{"formula": "RbHgMnBr5", "sg": "C2/c", "xc": "r²SCAN+U+rVV10 shifted to the HSE06 gap", "refractive index at 589 nm (nearly perpendicular to the bc plane)": 1.98, "refractive index at 589 nm (along b)": 2.03, "refractive index at 589 nm (at 5° from c)": 2.13}
{"formula": "ordered AlP0.2As0.4Sb0.4", "sg": "I-4m2", "case": "on the lattice of Ga5PAs2Sb2", "xc": "r²SCAN", "bulk modulus [GPa]": 72}
{"formula": "CaRhGa4", "sg": "Cmcm", "xc": "r²SCAN", "width of hyperbolic range [eV]": 0.00, "mean interband ε2 from 800 to 2500 nm": 54}
{"formula": "AgCu2SbSe4", "sg": "I-42m", "xc": "r²SCAN + spin-orbit coupling", "remark": "The undoped crystal's own electrons and holes change the coefficient by 10 μV/K or more up to 10²⁰ per cm³ at 300 K, up to 10²⁰ at 600 K and up to 10²¹ at 900 K, and the second set's often at heavier doping and lower temperature too. Those values, of which some even have their sign reversed, hang on the overlap, and on giving electrons and holes the same relaxation time. r2SCAN can close a real gap", "undoped Seebeck coefficient (a, 300 K) [μV/K]": -16, "undoped Seebeck coefficient (a, 600 K) [μV/K]": -5, "undoped Seebeck coefficient (a, 900 K) [μV/K]": 12, "undoped Seebeck coefficient (c, 300 K) [μV/K]": 14, "undoped Seebeck coefficient (c, 600 K) [μV/K]": 42, "undoped Seebeck coefficient (c, 900 K) [μV/K]": 72}
{"formula": "Mo2CrRuN4", "sg": "P-3m1", "case": "C substituting for N (next to 3 Mo and 3 Ru), 1 in 16", "xc": "mBEEF", "remark": "doubtful: it includes the strain energy of another functional's geometry", "substitution energy [eV]": -2.24}
{"formula": "TlPt2S3", "sg": "P-3m1", "xc": "HSE06 + spin-orbit coupling", "undoped conductivity over relaxation time (900 K) [×10¹⁸ per Ω m s]": 0.0023}
{"formula": "CsGaBiH", "sg": "P3m1", "xc": "GGA-PBEsol", "remark": "without LO-TO splitting", "top optical phonon [cm⁻¹]": 1552}
{"formula": "Ag3Al5", "sg": "Amm2", "xc": "r²SCAN", "width of hyperbolic range [eV]": 0.00, "mean interband ε2 from 800 to 2500 nm": 76}
{"formula": "Ga23Te77 glass", "xc": "r²SCAN+rVV10", "remark": "a learned potential made the glass; this method failed its lab check; its conductivities tend to be low", "Allen-Feldman thermal conductivity (100 K) [W/(m K)]": 0.114, "Allen-Feldman thermal conductivity (150 K) [W/(m K)]": 0.118, "Allen-Feldman thermal conductivity (200 K) [W/(m K)]": 0.120, "Allen-Feldman thermal conductivity (250 K) [W/(m K)]": 0.121, "Allen-Feldman thermal conductivity (400 K) [W/(m K)]": 0.122, "Allen-Feldman thermal conductivity (500 K) [W/(m K)]": 0.122}
{"formula": "K3Cd2ZnF9", "sg": "P-3m1", "xc": "HSE06", "calculated least direct gap [eV]": 5.81, "calculated band gap with spin-orbit coupling [eV]": 5.40}
{"formula": "Mg6Pt5Ga", "sg": "Immm", "xc": "r²SCAN", "reflectance (450 nm) [%]": 58, "reflectance (550 nm) [%]": 64, "reflectance (633 nm) [%]": 67, "reflectance (650 nm) [%]": 68}
{"formula": "gamma′-Ni4N", "case": "+2.4% biaxial strain in the (001) plane", "xc": "r²SCAN", "remark": "doubtful", "lowest optical phonon at the zone centre (negative if imaginary) [cm⁻¹]": 137.7}
{"formula": "CaCd2ZnS4", "sg": "R3m", "xc": "GGA-PBEsol", "lowest optical phonon at the zone centre (negative if imaginary) [cm⁻¹]": 20.89, "mean electronic relative permittivity": 5.628, "long-wavelength refractive index (mean over directions)": 2.372}
{"formula": "MnCr2O8", "sg": "P-3", "case": "at 300 K", "xc": "r²SCAN+U+rVV10", "cubic forces at classical thermal displacements percent of harmonic": 15, "four phonon percent of heat carrying phonons scattering": 13, "tunnelling percent of conductivity": 5}
{"formula": "ordered Mg0.6Hg0.4S0.2Te0.8", "sg": "R3m", "xc": "r²SCAN", "remark": "doubtful", "mean electronic relative permittivity": 7.149, "long-wavelength refractive index (mean over directions)": 2.674}
{"formula": "NiAlSi", "sg": "Cmce", "case": "(011) surface, no spin", "xc": "r²SCAN", "work function [eV]": 4.64}
{"formula": "Ca2ScSbO6", "sg": "P2_1/c", "case": "(10-1)-oriented surface, top layer O, then O and O", "xc": "r²SCAN", "filled surface states above valence top [eV]": 0.48, "empty surface states below conduction bottom [eV]": 1.08, "tensile surface stress averaged over directions [N/m]": 2.2}
{"formula": "V3Mo4", "sg": "I4/mmm", "xc": "PET-OMAD-S (machine-learned potential)", "volume [Å³ per atom]": 14.2}
{"formula": "body-centered cubic Rb", "case": "(110)-oriented surface, top layer Rb, then Rb", "xc": "r²SCAN", "outer atoms move out from slab middle (Rb) [Å]": 0.00}
{"formula": "ordered Ga0.5In0.5As0.25Sb0.75", "sg": "R3m", "xc": "LAK", "remark": "doubtful: it includes the strain energy of another functional's geometry", "energy of formation [eV per atom]": -0.26}
{"formula": "SnV2O6", "sg": "P-31m", "xc": "r²SCAN+DMFT at 600 K, paramagnetic, with an assumed rate for phonons", "resistivity at 600 K by DMFT [μΩ cm]": 366}
{"formula": "CoNi2Pt8", "sg": "C2/m", "xc": "r²SCAN", "energy of formation [eV per atom]": -0.09}
{"formula": "C4H7I2NS2", "sg": "Cc", "case": "at 10 GPa", "xc": "r²SCAN+D3(BJ)", "volume [Å³ per atom]": 10.8, "experimental value": "C4H7I2NS2 (Cc) at ambient pressure: volume 15.58 Å³/atom (293 K, diffraction)"}
{"formula": "Ti4Ru", "sg": "R-3m", "xc": "r²SCAN", "energy of formation [eV per atom]": -0.36}
{"formula": "Rb2GeF2Cl4", "sg": "I4/mmm", "xc": "r²SCAN", "mean electron mass [electron masses]": 0.71}
{"formula": "ThTe2I2", "sg": "C2/m", "case": "at 300 K", "xc": "r²SCAN+rVV10", "median speed (heat carriers along the worst direction) [km/s]": 0.78, "median lifetime (heat carriers along the worst direction) [ps]": 26}
{"formula": "Ra3Re2O9", "sg": "R-3m", "xc": "r²SCAN", "mean Bader charge (Ra) [e]": 1.67, "mean Bader charge (Re) [e]": 2.75, "mean Bader charge (O) [e]": -1.17}
{"formula": "TiGa3 on AlN(10-10)", "xc": "r²SCAN with HSE06 band edges", "remark": "this method failed its lab check", "electron barrier [eV]": 2.35, "hole barrier [eV]": 3.26}
{"formula": "Sr3BeN2O", "sg": "P4/mmm", "xc": "BEEF-vdW", "mean electron mass [electron masses]": 0.32}
{"formula": "BaMg2P2", "sg": "P-3m1", "xc": "r²SCAN and r²SCAN+rVV10", "electronic permittivity": 7.24, "ionic permittivity": 6.77, "refractive index": 2.69, "birefringence": 0.049, "reflectance below the gap": 0.210, "electronic polarisability [Å³ per formula unit]": 20.1}
{"formula": "Sr6N3Br2F", "sg": "P-3m1", "xc": "r²SCAN", "nearest neighbours (Sr–N) [Å]": 2.61, "nearest neighbours (Sr–F) [Å]": 2.78, "nearest neighbours (Sr–Br) [Å]": 3.25}
{"formula": "Sr2GdNbO6", "sg": "P21/c", "xc": "r²SCAN shifted to the HSE06 gap", "refractive index at 589 nm (nearly perpendicular to the ab plane)": 2.06, "refractive index at 589 nm (along b)": 2.06, "refractive index at 589 nm (at 8° from a)": 2.07}